When CdTmCsTe3 (#63) is calculated with r2SCAN+rVV10, the volume is 36.3 Å³/atom. When it is measured, the volume is 36.54 Å³/atom (293 K, diffraction).